Calculated properties

compound, symmetry, case, lab value, theory, remark, result
LaZnSi₃, #119, -, -, PBEsol, -, lowest zone-center optical phonon frequency (negative if imaginary) 93.36 cm^-1
ordered Sb₂Se₀.₇₅S₂.₂₅, #2, -, -, r2SCAN+rVV10, -, formation energy relative to the convex hull 4 meV atom⁻¹; crystal binding energy relative to isolated atoms 3.22 eV per atom; mass per unit volume 4.91 g/cc; ΔH_f (incl. SOC) -0.298 eV per atom
IrPS, Pca21, -, "IrPS (pyrite type): density 9.4 g/cm³ (298 K, X-ray density)", r2SCAN+rVV10, -, mass per unit volume 9.37 g/cc; energy above the convex hull of competing phases -220 meV atom⁻¹; crystal binding energy relative to isolated atoms 5.64 eV per atom
ordered CsAcSe₁.₅S₀.₅, #6, -, -, PET-OMat-S (machine-learned potential), -, volume per atom 38.4 Å3/atom
MgP₂, #64, -, -, r2SCAN with spin–orbit coupling, "The undoped crystal's own electrons and holes change the coefficient by 10 μV/K or more up to 10¹⁸ per cm³ at 900 K, and the second set's often at heavier doping and lower temperature too. Those values hang on the gap, and on giving electrons and holes the same relaxation time. r2SCAN usually makes a gap too narrow. HSE06 gives these bands a gap of 1.30 eV", electrical conductivity per relaxation time σ/τ of the undoped material at 600 K 0.00024 ×10¹⁸ per Ω m s; electrical conductivity per relaxation time σ/τ of the undoped material at 900 K 0.011 ×10¹⁸ per Ω m s
Sr₂Ga₂S₅, #164, -, -, rev-vdW-DF2, -, mass per unit volume 3.54 g/cc; energy above the convex hull of competing phases 184 meV atom⁻¹
Cu2ZnI4, I-42m, -, "Cu2ZnI4 (I-42m): band gap 3.1 eV (film, optical absorption)", HSE06, -, calculated band gap E_g 3.07 eV
KAlSb₄, #62, (102)-oriented surface, -, r2SCAN+rVV10, perhaps lowered by a distortion, surface energy σ 0.58 J/m^2
zinc-blende calcium oxide, -, -, "CaO (Fm-3m): band gap 6.9 eV (direct, from optical data)", r²SCAN, -, calculated band gap E_g 3.76 eV
rhombohedral perovskite potassium niobate, -, biaxially strained by -1.5% in the (112̄0) plane, -, r²SCAN, -, total energy per atom referenced to zero strain 4.872 meV atom⁻¹; mean in-plane normal stress in the tension-positive convention -3.681 GPa
Cs3Nd2DyO6, C2/m, -, -, r²SCAN, 4f levels left out, calculated band gap E_g 3.05 eV
Rb₂Zn(H₂P₂O₇)₂·2H₂O, #2, -, -, r²SCAN, -, electron band mass 0.51 m_e